DFT results

When unstrained Ag (Fm-3m) is measured, the resistivity is 1.6 μΩ cm (bulk), the resistivity is 1.59 μΩ cm (DC) and the electron–phonon coupling constant is 0.13 (recommended thermodynamic lambda). At the r²SCAN level, Ag in Fm-3m (-2% biaxial strain in the (001) plane) shows a phonon resistivity ρph perpendicular to c at T = 300 K of 1.715 μΩ cm, a phonon-induced electrical resistivity in the c direction at 300 K of 1.752 μΩ cm, an electron-phonon coupling constant λ of 0.137 and an electronic MFP λe (T = 300 K) of 50.63 nm. According to GGA-PBEsol, C3 Ta2 Ti1 in P-3m1 has a phonon resistivity ρph perpendicular to c at T = 300 K of 15.82 μΩ cm, a phonon-induced electrical resistivity in the c direction at 300 K of 14.92 μΩ cm, an electron-phonon coupling constant λ of 0.576 and an electronic MFP λe (T = 300 K) of 5.796 nm. As measured, IrO2 (P42/mnm) has a resistivity of 28 μΩ cm (rutile, single crystal, in the basal plane, 300 K, resistivity) and a resistivity of 49 μΩ cm (rutile, single crystal, along c, 300 K, resistivity). According to GGA-PBEsol, rutile IrO2 has a phonon resistivity ρph perpendicular to c at T = 300 K of 6.949 μΩ cm, a phonon-induced electrical resistivity in the c direction at 300 K of 11.32 μΩ cm, an electron-phonon coupling constant λ of 0.156 and an electronic MFP λe (T = 300 K) of 16.30 nm. At the GGA-PBEsol level, In2 Li3 in R-3m shows a phonon resistivity ρph perpendicular to c at T = 300 K of 10.11 μΩ cm, a phonon-induced electrical resistivity in the c direction at 300 K of 15.70 μΩ cm, an electron-phonon coupling constant λ of 0.315 and an electronic MFP λe (T = 300 K) of 14.86 nm. According to GGA-PBEsol, Ag1 Pt1 in I41/amd has a phonon resistivity ρph perpendicular to c at T = 300 K of 12.15 μΩ cm, a phonon-induced electrical resistivity in the c direction at 300 K of 11.76 μΩ cm, an electron-phonon coupling constant λ of 0.165 and an electronic MFP λe (T = 300 K) of 13.48 nm. As measured, As1 Nb1 Si1 (P4/nmm) has a resistivity of 410 μΩ cm (300 K). At the GGA-PBEsol level, As1 Nb1 Si1 in P4/nmm (remark: doubtful) shows a phonon resistivity ρph perpendicular to c at T = 300 K of 35.65 μΩ cm, a phonon-induced electrical resistivity in the c direction at 300 K of 47.47 μΩ cm, an electron-phonon coupling constant λ of 0.164 and an electronic MFP λe (T = 300 K) of 14.40 nm. At the GGA-PBEsol level, Ir1 Pt3 in P-6m2 shows a phonon resistivity ρph perpendicular to c at T = 300 K of 20.02 μΩ cm, a phonon-induced electrical resistivity in the c direction at 300 K of 25.29 μΩ cm, an electron-phonon coupling constant λ of 0.949 and an electronic MFP λe (T = 300 K) of 2.953 nm. As measured, In (I4/mmm) at ambient pressure has a resistivity of 8.33 μΩ cm (in the basal plane, 298 K) and an electron–phonon coupling constant of 0.81 (empirical value). As measured, In (tetragonal, I4/mmm) at ambient pressure has a resistivity of 8 μΩ cm (single crystal, along c, 298 K). According to GGA-PBEsol, In in I4/mmm (under an applied pressure of 0.5 GPa) has a phonon resistivity ρph perpendicular to c at T = 300 K of 7.065 μΩ cm, a phonon-induced electrical resistivity in the c direction at 300 K of 7.601 μΩ cm, an electron-phonon coupling constant λ of 0.884 and an electronic MFP λe (T = 300 K) of 9.939 nm. According to r²SCAN, N1 W1 Zr1 in P3m1 (at the lattice parameters of TiWN) has a phonon resistivity ρph perpendicular to c at T = 300 K of 18.48 μΩ cm, a phonon-induced electrical resistivity in the c direction at 300 K of 11.15 μΩ cm, an electron-phonon coupling constant λ of 0.470 and an electronic MFP λe (T = 300 K) of 7.627 nm. When ZrB2 (P6/mmm) is measured, the resistivity is 9.2 μΩ cm (hexagonal) and the resistivity is 9.2 μΩ cm (298 K). At the GGA-PBEsol level, AlB2-type ZrB2 in P6/mmm shows a phonon resistivity ρph perpendicular to c at T = 300 K of 4.442 μΩ cm, a phonon-induced electrical resistivity in the c direction at 300 K of 5.588 μΩ cm, an electron-phonon coupling constant λ of 0.113 and an electronic MFP λe (T = 300 K) of 51.19 nm. In experiments on unstrained WC (P-6m2), the resistivity is 19.2 μΩ cm (printed as conductivity). In experiments on unstrained WC (WC type, P-6m2), the resistivity is 19.2 μΩ cm. According to r²SCAN, hexagonal WC in P-6m2 (+2.4% uniaxial strain along [0001]) has a phonon resistivity ρph perpendicular to c at T = 300 K of 16.20 μΩ cm, a phonon-induced electrical resistivity in the c direction at 300 K of 9.745 μΩ cm, an electron-phonon coupling constant λ of 0.131 and an electronic MFP λe (T = 300 K) of 27.49 nm. In experiments on unstrained Ti2AlC (211 MAX phase, P63/mmc), the resistivity is 36 μΩ cm (300 K). In experiments on unstrained Ti2AlC (P63/mmc), the resistivity is 22.6 μΩ cm (298 K, electrical conductivity). According to GGA-PBEsol, H-phase Ti2AlC (ε_biax = -2% in the (0001) plane) has a phonon resistivity ρph perpendicular to c at T = 300 K of 8.419 μΩ cm, a phonon-induced electrical resistivity in the c direction at 300 K of 32.94 μΩ cm, an electron-phonon coupling constant λ of 0.156 and an electronic MFP λe (T = 300 K) of 15.65 nm.